DFT results

hafnium tantalum germanide HfTaGe (I4/mmm)
functional: MACE-MPA-0 (machine-learned potential)
remark: without LO-TO splitting
highest phonon wavenumber at q = 0 (without LO–TO splitting): 225 cm^-1

CuAgPSe4 (I-4)
functional: r2SCAN+rVV10
silver 4d density of states at the Fermi energy per eV per silver atom: 0.54
copper 3d density of states at the Fermi energy per eV per copper atom: 1.08
phosphorus 3p density of states at the Fermi energy per eV per phosphorus atom: 0.033
selenium 4p density of states at the Fermi energy per eV per selenium atom: 1.07

RbVO8P2 (P21/c), Ti dopant on a vanadium site
functional: r2SCAN with HSE06 band edges
(+/0) level relative to the valence band maximum: 1.05 eV
(+/0) level's depth below the conduction band minimum: 2.44 eV
(0/-) level relative to the valence band maximum: 1.62 eV
(0/-) level's depth below the conduction band minimum: 1.87 eV

Fe2Co intermetallic (P-3m1), (0001) biaxial strain, ε = +1.5%
functional: EAM (force field)
average volume per atom: 11.7 Å3/atom

cuprite (Cu2O), pair made of a Mg dopant on a Cu site and a Zn dopant on a Cu site
functional: DFT-HSE06
remark: the host may rearrange around Mg_Cu–Zn_Cu(+1); the host may rearrange around Mg_Cu–Zn_Cu(0)
(+/0) level relative to the valence band maximum: 0.83 eV
(+/0) level's depth below the conduction band minimum: 1.20 eV

calcium mercury oxide CaHgO2 (R-3m), electrons
functional: HSE06 + SOC
thermopower at 600 K for a doping level of 1e+18 cm⁻³: -686 uV/K
thermopower at 600 K for a doping level of 1e+19 cm⁻³: -488 uV/K
thermopower at 600 K for a doping level of 1e+20 cm⁻³: -292 uV/K
thermopower at 600 K for a doping level of 1e+21 cm⁻³: -117 uV/K

magnesium zinc sulfide Mg2ZnS3 (Cc), S-site vacancy, Wyck. 4a, frac. coords. 0.38 0.08 0.13
functional: r2SCAN with HSE06 band edges
emission FWHM at 300 K for hole capture in charge state 0: 0.65 eV

indium plutonium bromide InPu2Br6 (P-31m)
functional: r2SCAN+U
number of electrons in occupied 5s states per In atom: 1.9
VBM-referenced center of mass of the occupied In 5s partial DOS: -4.35 eV
number of electrons in occupied 5p states per In atom: 0.7
number of electrons in occupied 6d states per Pu atom: 1.6
number of electrons in occupied 5f states per Pu atom: 5.6
VBM-referenced center of mass of the occupied Pu 5f partial DOS: -1.31 eV

β-Cu2V2O7 (C2/c), at 300 K
functional: DFT-r2SCAN
50% thermal conductivity accumulation frequency: 62 cm^-1

LuNixFe1−xO3 (x = 0.25) (Pnma), random alloy
functional: r2SCAN+U
ΔHf: -2.73 eV per atom

Mg2Rh5GaP2 (P4/mbm)
functional: DFT-r2SCAN
(ρλ)_max (worst transport axis): 45.5 ×10⁻¹⁶ Ω m²

BiSeO (I4/mmm), -1% uniaxial deformation along [001]
functional: DFT-HSE06
calculated energy gap: 1.00 eV

cubic Ca3BiN(110)/hexagonal LiNbO2(0001)
functional: r2SCAN+rVV10 with HSE06 band edges
band offset CBM(Ca3BiN) − CBM(LiNbO2): -0.75 eV

V4GeAsN2 (P-6m2)
functional: DFT-r2SCAN
ΔHf: -0.83 eV per atom

Ba4PoO6 (R-3c)
functional: DFT-r2SCAN
Po-site Vzz: -6.55 ×10²¹ V/m²
ηQ(Po): 0.00
O-site Vzz: 4.86 ×10²¹ V/m²
ηQ(O): 0.37
absolute value of the nuclear quadrupole coupling constant of oxygen: 3.01 MHz
highest zero-field quadrupole resonance frequency of the O nuclei: 0.881 MHz

monoclinic AlNbO4(001) with an orthorhombic SrV2O6(100) overlayer
functional: r2SCAN+rVV10
W_sep: 0.29 J/m2
d_min (film–substrate): 1.99 Å
interfacial dipole: -0.66 eV

CsNa3(NO3)4 (R32)
functional: DFT-r2SCAN
ΔHf: -0.98 eV per atom

La4RuAu3 intermetallic (Pm), (001)-oriented surface, terminated by Au over La
functional: DFT-r2SCAN
average surface energy: 0.88 J/m2
isotropic part of the mean tensile surface stress: 0.4 N/m

rhombohedral CrBr3
functional: r2SCAN+U+rVV10
pressure derivative of the band gap: -25.3 meV/GPa
calculated dE_g/d ln V: 0.48 eV
calculated volume deformation potential of the minimum direct band gap: 0.37 eV
d(log moment)/d(log volume): 0.12
bulk modulus −V(∂P/∂V): 19.0 GPa
measured: bulk modulus = 23 GPa (rhombohedral layered, ambient-pressure phase, 300 K, high-pressure X-ray powder diffraction)

Sr2OI2 (Ibam), electrons
functional: HSE06 + SOC
maximum power factor divided by relaxation time at 300 K with a Seebeck coefficient magnitude of at least 100 μV/K: 3.5 ×10¹⁰ W/(m K² s)

As2Se3 (R-3m)
functional: DFT-HSE06
calculated 1L band gap: 1.17 eV

2H-AlCuO2 (P63/mmc), +0.8% uniaxial deformation along [11-20]
functional: DFT-HSE06
calculated lowest direct bandgap: 3.979 eV
strain energy per atom: 0.522 meV per atom
uniaxial stress (tension positive): 2.169 GPa

palladium gold germanide Pd2AuGe4 (R-3m)
functional: DFT-r2SCAN
elastic stiffness constant C11: 129 GPa
elastic stiffness constant C12: 102 GPa
elastic stiffness constant C13: 89.9 GPa
elastic stiffness constant C33: 188 GPa
elastic stiffness constant C44: 18.1 GPa
elastic stiffness constant C14: -4.1 GPa

Pt4Ba2Ge3Sb (P-4m2)
functional: DFT-r2SCAN
interband imaginary permittivity ε″ at 0.5 eV: 56
interband imaginary permittivity ε″ at 0.75 eV: 30
interband imaginary permittivity ε″ at 1 eV: 32
interband imaginary permittivity ε″ at 1.25 eV: 27
interband imaginary permittivity ε″ at 1.5 eV: 24
interband imaginary permittivity ε″ at 2 eV: 19